{"formula": "tetragonal CaSc4Au5", "sg": "P4/mmm", "xc": "DFT-r2SCAN", "interband ε2 at 3 eV": 7.5, "interband ε2 at 5 eV": 7.1}
{"formula": "L21 MgNi2Sb(110) surface", "case": "t_film = 6.5 Å", "xc": "r2SCAN+rVV10", "work function Φ [eV]": 4.30}
{"formula": "Magnéli phase tetravanadium heptoxide(120) surface", "case": "on: anion", "xc": "r2SCAN+U", "E_ads(CH3) on an anion [eV]": 0.38}
{"formula": "VN(100)/Cu(100) stack", "xc": "r2SCAN+rVV10", "ideal work of separation [J m-2]": 1.73, "smallest cross-interface atomic separation [Å]": 2.06, "junction contact potential [eV]": -0.791}
{"formula": "HfVAl2", "sg": "P4/mmm", "xc": "DFT-r2SCAN", "DOS at EF with SOC [per eV per atom]": 0.44, "SOC-corrected cohesive energy [eV per atom]": 4.79}
{"formula": "rhombohedral Mn2RhN", "sg": "R3m", "xc": "DFT-r2SCAN", "colour parameter L*": 79, "colour parameter a*": 1, "b* value": 2, "CIELAB chroma C*": 3}
{"formula": "Cu", "sg": "Fm-3m", "case": "-1% uniaxial strain along [001]", "xc": "DFT-PBEsol", "electron-phonon resistivity at 300 K [μΩ cm]": 1.6, "experiment": "unstrained Cu (fcc, Fm-3m): resistivity = 1.67 μΩ cm (293 K)"}
{"formula": "cubic Rb2BaSiO4", "sg": "P2_13", "case": "O self-interstitial", "xc": "DFT-r2SCAN", "E_bind (single O interstitial) [eV]": -0.47, "V(host + one O atom) − V(host) [Å³]": 9.0, "M_tot(host cell + one O atom) − M_tot(host cell) [Bohr magnetons]": 0.00}
{"formula": "hexagonal Sc10In3Sb3", "sg": "P-62m", "case": "neutral vacant Sc site, μ_Sc at the Sc-rich limit", "xc": "DFT-r2SCAN", "E_f [eV]": 1.95}
{"formula": "orthorhombic Na2FeTcF8", "sg": "Cmmm", "xc": "r2SCAN+U", "magnetic moment on the iron atom [Bohr magnetons]": 3.33, "magnetic moment on the technetium atom [Bohr magnetons]": -1.72}
{"formula": "cubic Mg3HgS4", "sg": "P-43m", "case": "substitutional Cr on the Mg site, Δμ at the growth limit of lowest defect ΔHf", "xc": "r2SCAN with HSE06 band edges", "remark": "further charges may be stable", "formation energy (EF = Eg/2) [eV]": 1.32}
{"formula": "Sc6CoSb2", "sg": "P-62m", "xc": "DFT-r2SCAN", "magnetic moment [μB per atom]": 0.37}
{"formula": "monoclinic SrVI4", "sg": "P2/m", "xc": "r2SCAN+D3(BJ)", "computed energy band gap [eV]": 1.99}
{"formula": "bilayer with HfSe3 on top of HfNCl", "xc": "r2SCAN+rVV10 with HSE06 band edges", "conduction band offset (HfSe3 relative to HfNCl) [eV]": -0.524}
{"formula": "YGe0.75Co0.25", "sg": "Cmcm", "case": "chemically disordered alloy", "xc": "DFT-r2SCAN", "ΔH_mix [meV per atom]": 21.1, "symmetric Margules parameter W [eV per shared site]": 0.225, "density [g/cc]": 5.83, "relative volume deviation from Vegard's law [%]": 1.1}
{"formula": "rhombohedral Sc4IrZnGa2", "sg": "R-3m", "xc": "DFT-r2SCAN", "interband ε2 at 0.5 eV": 53, "interband ε2 at 0.75 eV": 42, "interband ε2 at 1 eV": 27, "interband ε2 at 1.25 eV": 24, "interband ε2 at 1.5 eV": 21, "interband ε2 at 2 eV": 17}
{"formula": "cubic TiMnRuRh", "sg": "F-43m", "xc": "DFT-r2SCAN", "bare intraband plasma frequency ħω_p [eV]": 3.81, "lowest plasmon energy ħω_pl [eV]": 9.98, "solar energy absorption of an opaque layer [%]": 41, "light transmittance τv of a 10 nm layer [%]": 14, "avg. Im ε_inter for λ from 800 to 2500 nm": 35}
{"formula": "monoclinic RbPuP2S7", "sg": "P2_1/c", "xc": "r2SCAN shifted to the HSE06 gap", "n(589 nm) at 5° from the a axis": 2.08, "index of refraction for b-polarized light (589 nm)": 2.12, "principal refractive index at 589 nm (axis nearly normal to the ab plane)": 2.17}
{"formula": "tetragonal BaSrTa2N2O4", "sg": "I4mm", "xc": "DFT-PBEsol", "computed energy band gap [eV]": 0.94, "experiment": "BaSrTa2N2O4 (alloy, Pm-3m): band gap = 1.95 eV (diffuse reflectance)"}
{"formula": "tetragonal CoTa2O6 (cobalt tantalate)", "sg": "P4_2/mnm", "xc": "r2SCAN+U", "magnetic moment [μB per atom]": 0.00}
{"formula": "orthorhombic Ba4InN", "sg": "Cmcm", "xc": "r2SCAN+rVV10", "g(EF) [per eV per atom]": 0.62}
{"formula": "BaAu2SnSe4", "sg": "C2221", "xc": "r2SCAN+rVV10", "Bader volume averaged over Ba sites [Å³]": 28.1, "Bader volume averaged over Au sites [Å³]": 26.4, "Bader volume averaged over Sn sites [Å³]": 20.2, "Bader volume averaged over Se sites [Å³]": 30.8}
{"formula": "monoclinic VSeCl", "sg": "C2/m", "xc": "r2SCAN+rVV10", "effective mass of electrons in the layer plane [m_e]": 2.8, "density of states effective mass for electrons [m_e]": 3.4, "effective conduction band density of states (300 K) [cm^-3]": 1.6e+20, "energy distance to the next-lowest conduction band with the same spin orientation [eV]": 0.06, "ΔE from CBM to opposite-spin CBM [eV]": 0.55, "mh* [m_e]": 4.0}
{"formula": "orthorhombic Li4SiO4 (lithium orthosilicate)", "sg": "Cmcm", "xc": "DFT-r2SCAN", "ΔHf [eV per atom]": -2.55, "experiment": "Li4SiO4 (P21/m): formation enthalpy = -543.2 kcal/mol (single crystal, 298 K)"}
{"formula": "orthorhombic La5As4P", "sg": "Immm", "xc": "r2SCAN+rVV10", "elastic constant C44 [GPa]": 33.3, "elastic constant C55 [GPa]": 71.5, "elastic constant C66 [GPa]": 33.4}
{"formula": "monoclinic KReF5", "sg": "C2/c", "xc": "DFT-r2SCAN", "m*h,a [m_e]": 28, "hole effective mass along [010] [m_e]": 38}
{"formula": "orthorhombic BaCa14Mg", "sg": "Amm2", "xc": "DFT-r2SCAN", "volume [A^3/atom]": 43.0}
{"formula": "BaSr3Li4Sb4", "sg": "C2/m", "xc": "PET-OMat-S (machine-learned potential)", "ΔHf [eV per atom]": -0.94}
{"formula": "monoclinic LiMoO2", "sg": "C2/m", "xc": "DFT-HSE06", "largest sphere-integrated Mo moment magnitude [Bohr magnetons]": 1.56}
{"formula": "monoclinic RbSmC2O6", "sg": "C2/c", "xc": "DFT-PBEsol", "min. internuclear distance [Å]": 1.273}
{"formula": "β-KP2SbSe6", "case": "neutral vacant P site (site 2 of 2), supercell of 40 atoms", "xc": "DFT-PBEsol", "total magnetization of the cell [Bohr magnetons]": 1, "maximum local spin moment [Bohr magnetons]": 0.344}
{"formula": "tetragonal Fe6IrPt", "sg": "P4/mmm", "xc": "DFT-r2SCAN", "nearest-neighbour Fe–Ir distance [Å]": 2.54, "distance between nearest iron atoms [Å]": 2.56, "nearest-neighbour Fe–Pt distance [Å]": 2.57}